We ran r2SCAN+rVV10 with HSE06 band edges on a monoclinic yttrium tantalate (001)/orthorhombic Bi2MoO6(120) stack and found that its barrier height for holes going from YTaO4 to Bi2MoO6 is -0.505 eV and its barrier height for electrons going from Bi2MoO6 to YTaO4 is 2.08 eV.
When the (001) surface of orthorhombic Fe3Co (Cmcm, #63) (Fe3Co-terminated, with Fe3Co beneath) is calculated with r²SCAN, the electron work function is 4.9 eV.
When positive charge carriers (holes) in triclinic Cu4Mo5O17 (P-1, #2) is calculated with r2SCAN + spin-orbit coupling (remark: The undoped crystal's own electrons and holes change the coefficient by 10 μV/K or more up to 10¹⁸ per cm³ at 600 K and up to 10²⁰ at 900 K, and the second set's often at heavier doping and lower temperature too. Those values, of which some even have their sign reversed, hang on the gap, and on giving electrons and holes the same relaxation time. r2SCAN usually makes a gap too narrow. HSE06 gives these bands a gap of 1.66 eV; The holes are so heavy that they may hop rather than move in bands, which the calculation assumes), the (S²σ/τ)_max at T = 300 K is 2.7 ×10¹⁰ W/(m K² s), the (S²σ/τ)_max at T = 600 K is 2.9 ×10¹⁰ W/(m K² s) and the (S²σ/τ)_max at T = 900 K is 2.9 ×10¹⁰ W/(m K² s).
When a 2D sheet of monoclinic Al2S2Se (C2/m, #12) (4L) is calculated with MGGAC, the computed E_gap is 3.2 eV.
We ran r2SCAN + spin-orbit coupling on trigonal Th2N2S (P-3m1, #164) and found that its undoped Seebeck coefficient at 900 K is -93 uV/K.
We ran r²SCAN on triclinic NaEuP3O9 (P-1, #2) and found that its m_e* (DOS) is 0.32 m0, its effective density of states for electrons at T = 300 K is 4.6e+18 cm⁻³, its energy difference from the first conduction band to the next with the same spin is 1.51 eV, its separation between the spin-up and spin-down conduction band minima is 0.12 eV, its hole density-of-states effective mass is 42 m0 and its valence-band effective DOS at 300 K is 6.8e+21 cm⁻³.
When tetragonal iron thioaluminate (FeAl2S4) (I-42m, #121) is calculated with r²SCAN, the ΔE to next VB (same spin) is 0.97 eV.
We ran r²SCAN on monoclinic MnCoAs6 (C2/m, #12) and found that its nearest-neighbour Co–As distance is 2.34 angstrom and its nearest-neighbour Mn–As distance is 2.43 angstrom.
When tetragonal Y8Ge5Te (I-4, #82) is calculated with HSE, the N(E) within ~0.4 eV of E_F is 0.617 states/eV per atom.
We ran r2SCAN+rVV10 shifted to the HSE06 gap on monoclinic Li2SrUTe4 (P2/m, #10) and found that its computed offset of the absorption onset above the band gap is 0.50 eV, its direct absorption edge (α = 10 μm⁻¹) is 2.50 eV, its direct absorption coefficient at 589 nm is 1.1 per μm and its limiting efficiency of a 0.5-micrometre-thick solar cell based on the direct absorption spectrum is 17.3 %.
We ran r²SCAN on tetragonal La2PdPtGe2N2 (P-4m2, #115) ([110] axis strained uniaxially by +0.8%) and found that its average Poisson strain is -0.251 %.
When cubic NdHg(100)/cubic manganese sulfide (100) is calculated with r2SCAN+rVV10 with HSE06 band edges (remark: this method failed a lab check: a barrier's change between two metals on one substrate; 4f levels left out), the n-type Schottky barrier is 0.97 eV and the p-type Schottky barrier is 1.85 eV.
When monoclinic Ba3Pd2Au4 (C2/m, #12) is calculated with r²SCAN, the Drude plasma frequency is 3.49 eV, the RMS Fermi velocity is 6.28 ×10⁵ m/s, the ρλ is 26.6 ×10⁻¹⁶ Ω m², the ħω_p,min is 2.53 eV, the ħω_p (max) is 4.29 eV and the resistivity scaling figure of merit ρλ for the best axis is 18.1 ×10⁻¹⁶ Ω m².
We ran r2SCAN + spin-orbit coupling on tetragonal YVSn (P4/nmm, #129) and found that its m_L(V) with spins along the c direction is -0.040 μ_B and its V orbital moment for magnetization along the a axis is -0.040 μ_B.
We ran r²SCAN on CaSn2F6 (C2/c) and found that its average volume per atom is 16 Å³/atom. When CaSn2F6 (P-1) is measured, the volume is 16.73 Å³/atom (diffraction).
When rhombohedral manganic oxide (Mn2O3) (R-3, #148) is calculated with r2SCAN+U, the valence-band effective DOS at 300 K is 5.7e+19 cm⁻³, the ΔE to next VB (same spin) is 0.00 eV and the depth of the opposite-spin valence-band top below the VBM is 1.25 eV.
We ran HSE on hexagonal TlYbS2 (P63/mmc, #194) (in the CsYbS2 lattice) (remark: doubtful: two programs disagree under PBEsol; 4f levels left out) and found that its computed E_gap is 1.7 eV.
When MnNi2 (I41/amd) is calculated with r²SCAN, the volumetric mass density is 8.30 g/cc, the energy relative to competing phases is 41 meV atom⁻¹, the cohesive energy of the solid is 4.35 eV per atom and the D(E_F) is 0.51 per eV per atom.
We ran RPA+ on HSE06's orbitals on diffusion of interstitial H in fluorite-type calcium difluoride (singly positive) (remark: this method missed its lab check) and found that its migration energy E_m for 3D transport is 0.45 eV.
When trigonal gallium sesquiselenide (Ga2Se3) (P-3m1, #164) (orbitals: Ga Se) is calculated with r2SCAN+rVV10, the computed minimum vertical gap of the isolated monolayer minus its band gap is 0.39 eV, the depth of the highest occupied state below the vacuum level in an isolated layer is 6.11 eV, the vacuum-level shift from one side of a freestanding layer to the other is 0.00 eV, the computed band gap shift of the free-standing single layer relative to the bulk is 0.15 eV and the net sheet magnetisation of a free-standing layer is 0 μB per nm².
We ran r2SCAN and r2SCAN+rVV10 on orthorhombic RbSrCl3 (Pnma, #62) and found that its static dielectric constant is 7.
When YScAu4Ga2 (R-3m) is calculated with r²SCAN, the average volume per atom is 19 Å³/atom.
We ran r²SCAN on tetragonal NbRu5Ga4 (P4/mmm, #123) and found that its shear modulus is 105 GPa, its elastic modulus (E) is 274 GPa, its Poisson's ratio is 0.30, its volumetric mass density is 10.4 g/cc, its bulk modulus of elasticity is 229 GPa and its universal anisotropy index A^U is 0.02.
We ran Boltzmann equation in r2SCAN+rVV10 on orthorhombic ZrSe5 (Cmcm, #63) (remark: without scattering by electrons) and found that its lattice thermal conductivity anisotropy ratio κ_max/κ_min at 300 K (BTE, r2SCAN) is 7.74, its minimum over directions of the lattice thermal conductivity (LTC) at 300 K using r²SCAN with a dispersion correction is 0.56 W/(m K) and its directionally averaged lattice thermal conductivity κ_L at 300 K from the r2SCAN phonon BTE is 2.21 W/(m K).